DFT results

Mg<sub>3</sub>InB<sub>2</sub> (P3m1, trigonal) by r2SCAN meta-GGA -> magnetic moment per atom 0.0 μ_B/atom
TiTa<sub>3</sub>Ru<sub>4</sub> (Pmmm, orthorhombic) by r2SCAN meta-GGA -> magnetic moment per atom 0.1 μ_B/atom
VAu (P4/nmm, tetragonal), at 16 GPa by r2SCAN meta-GGA -> magnetic moment per atom 0.4 μ_B/atom
LuCu<sub>2</sub>Ga (P6<sub>3</sub>/mmc, hexagonal) by r2SCAN meta-GGA -> magnetic moment per atom 0.0 μ_B/atom
cubic calcium fluorosilicate (Fm-3m) by r²SCAN+rVV10 -> magnetic moment per atom 0.0 μ_B/atom
Hf<sub>4</sub>TiN<sub>4</sub> (I4/m, tetragonal) by r2SCAN meta-GGA -> magnetic moment per atom 0.0 μ_B/atom
Ba3Nd2F12 (P-6) by DFT-LDA (remark: 4f moments left out) -> magnetic moment per atom 0.0 μ_B/atom
CaMn4S8 (R-3m) by r2SCAN meta-GGA -> magnetic moment per atom 0.3 μ_B/atom
MnAu<sub>4</sub> (I4/m, tetragonal) by PBEsol+SOC -> magnetic moment per atom 0.8 μ_B/atom [observed: saturation moment per atom 0.83 μB (Ni4Mo type, extrapolated to 0 K)]
Rb2RuCl5F (I4mm, no. 107) by r²SCAN+rVV10 -> magnetic moment per atom 0.0 μ_B/atom
Ag<sub>6</sub>Au<sub>7</sub> (R-3m, rhombohedral) by r2SCAN meta-GGA -> magnetic moment per atom 0.0 μ_B/atom
LaCrTeO6 (P-31c) by r²SCAN+U -> magnetic moment per atom 0.0 μ_B/atom
Rh<sub>2</sub>TaGa (Fm-3m, cubic) by r2SCAN meta-GGA (remark: the magnetic order is undecided) -> magnetic moment per atom 0.1 μ_B/atom
Si<sub>31</sub>P<sub>2</sub>Se<sub>31</sub>S<sub>32</sub> (P1, triclinic) by optB86b-vdW -> magnetic moment per atom 0.0 μ_B/atom
CuZnSi<sub>2</sub>O<sub>6</sub> (C2/c, monoclinic) by r2SCAN meta-GGA -> magnetic moment per atom 0.0 μ_B/atom
La<sub>4</sub>AuI<sub>5</sub> (C2/m, monoclinic) by r²SCAN+rVV10 -> magnetic moment per atom 0.0 μ_B/atom
TaIr<sub>12</sub>In<sub>3</sub>B<sub>2</sub> (Pn-3m, cubic) by r2SCAN meta-GGA -> magnetic moment per atom 0.0 μ_B/atom
Na<sub>3</sub>Y<sub>2</sub>PuS<sub>6</sub> (C2/m, monoclinic) by r2SCAN meta-GGA -> magnetic moment per atom 0.4 μ_B/atom
Ba<sub>2</sub>Ni<sub>2</sub>Cu (Cmce, orthorhombic) by r2SCAN meta-GGA -> magnetic moment per atom 0.0 μ_B/atom
Li<sub>2</sub>EuGeS<sub>4</sub> (I-42m, tetragonal), +1.5% biaxial strain in the (100) plane by HSE06 hybrid DFT -> magnetic moment per atom 0.9 μ_B/atom
CsRbIrCl<sub>4</sub>Br<sub>2</sub> (I-4m2, tetragonal), +3.6% biaxial strain in the (001) plane by GAM -> magnetic moment per atom 0.1 μ_B/atom
MgMnC<sub>2</sub>O<sub>6</sub> (R-3, rhombohedral), -1% biaxial strain in the (10-10) plane by HSE06 hybrid DFT -> magnetic moment per atom 0.5 μ_B/atom
RhTaO<sub>4</sub> (I4<sub>1</sub>md, tetragonal) by r2SCAN meta-GGA -> magnetic moment per atom 0.0 μ_B/atom
Mn<sub>2</sub>NF (P-3m1, trigonal) by r2SCAN meta-GGA -> magnetic moment per atom 0.1 μ_B/atom
FeGaO<sub>3</sub> (P6<sub>3</sub>/mmc, hexagonal) by PBEsol+SOC (remark: not the ground state) -> magnetic moment per atom 1.0 μ_B/atom [observed: FeGaO3 (orthorhombic Pc2_1n, Pna21): saturation moment per atom 0.09 μB (ceramic, 5 K, vibrating sample magnetometry)]
MgNiSi<sub>2</sub> (P2<sub>1</sub>/m, monoclinic) by r2SCAN meta-GGA -> magnetic moment per atom 0.0 μ_B/atom
Ti3V2Zn (P4/mmm) by r2SCAN meta-GGA -> magnetic moment per atom 0.0 μ_B/atom
KAl3GeSb2 (Pnnm) by HSE06 hybrid DFT -> magnetic moment per atom 0.0 μ_B/atom
Zr<sub>3</sub>Co<sub>3</sub>Ge<sub>3</sub>H<sub>2</sub> (P-62m, hexagonal) by r2SCAN meta-GGA -> magnetic moment per atom 0.0 μ_B/atom
3R-NbS<sub>2</sub> by rev-vdW-DF2 -> magnetic moment per atom 0.0 μ_B/atom
Fr<sub>2</sub>CoSe<sub>2</sub> (Ibam, orthorhombic) by r²SCAN+rVV10 -> magnetic moment per atom 0.0 μ_B/atom
CoLa<sub>2</sub>C<sub>2</sub> (I4/mmm, tetragonal) by DFT (PBEsol) -> magnetic moment per atom 0.1 μ_B/atom